First-principles data

formula & space group & system & functional & remark & highest Γ-point phonon frequency [1/cm] & measured \\
\hline
CsLiSnBr4Cl2 & C2 & (001) in-plane biaxial strain of -3%, no out-of-plane cell relaxation & HSE06 hybrid DFT & without LO-TO splitting & 305 & - \\
LaRu2Si2N & I4/mmm & uniaxial strain ∥ [110]: +1.5% & DFT (PBEsol) & without LO-TO splitting & 987 & - \\
intermetallic Mg3Ta2Al18 & Fd-3m & - & r2SCAN meta-GGA & without LO-TO splitting & 423 & - \\
Bi3Mn2Sb3O14 & R-3m & - & r²SCAN+U & has imaginary modes; without LO-TO splitting & 775 & - \\
Pb2SeTe & P4/nmm & ε_biax = +0.8% in the (001) plane & r2SCAN meta-GGA & without LO-TO splitting & 124 & - \\
intermetallic TiCu3 & Pm-3m & - & HSE03 & doubtful; without LO-TO splitting & 233 & - \\
Ta5W2 & C2/m & - & HSE06 hybrid DFT & without LO-TO splitting & 180 & - \\
MgGa2GeN4 & I-42m & - & r2SCAN meta-GGA & without LO-TO splitting & 728 & - \\
niobium sulfide NbS2 & - & freestanding sheet, uniaxial strain ε_yy = +1%, y in-plane and ⊥ shortest lattice vector & PET-OMat-S (machine-learned potential) & without LO-TO splitting & 377 & - \\
B2NP & P-4m2 & at 6 GPa & r2SCAN meta-GGA & without LO-TO splitting & 1010 & - \\
silver indium selenide AgInSe2 & P42/m & - & AM05 & without LO-TO splitting & 244 & AgInSe2 (I-42d): highest zone-centre phonon = 219 cm⁻¹ (single crystal, polarised far-infrared reflectivity at room temperature) \\
MoCo & P4/mmm & -1% biaxial strain in the (001) plane & HSE06 hybrid DFT & without LO-TO splitting & 255 & - \\
silver copper iron oxide Ag2CuFeO4 & P2/m & - & r²SCAN+U & without LO-TO splitting & 613 & - \\
Lu4P3Bi & Pm-3m & - & MACE-MPA-0 (machine-learned potential) & without LO-TO splitting & 237 & - \\
Cu2CoSiS4 & Pc & - & HSE06 hybrid DFT & not the ground state; without LO-TO splitting & 523 & - \\
A15 Cr3Ir & - & - & DFT-LDA & without LO-TO splitting & 267 & - \\
SrCuTeF & P4/nmm & +2.4% strain along the [100] axis, no transverse cell relaxation & r2SCAN meta-GGA & without LO-TO splitting & 267 & - \\
monoclinic WO3 & P21/c & uniaxial strain ∥ [100]: -2% & DFT (PBEsol) & without LO-TO splitting & 1062 & - \\
copper tantalum fluoride CuTaF6 & I4/m & - & r2SCAN meta-GGA & has imaginary modes; without LO-TO splitting & 659 & - \\
hexagonal CdSe & - & - & MS2 & without LO-TO splitting & 183 & - \\
Sc5SeO4 & R-3m & - & DFT (PBEsol) & without LO-TO splitting & 438 & - \\
TiTa3C2 & P3m1 & - & SevenNet-0 (machine-learned potential) & without LO-TO splitting & 609 & - \\
lanthanum nickel aluminum germanide LaNiAl4Ge2 & R-3m & ε_biax = -1% in the (0001) plane & MACE-MPA-0 (machine-learned potential) & without LO-TO splitting & 296 & - \\
indium chromium vanadium fluoride InCrVF6 & P312 & - & r²SCAN+U & without LO-TO splitting & 494 & - \\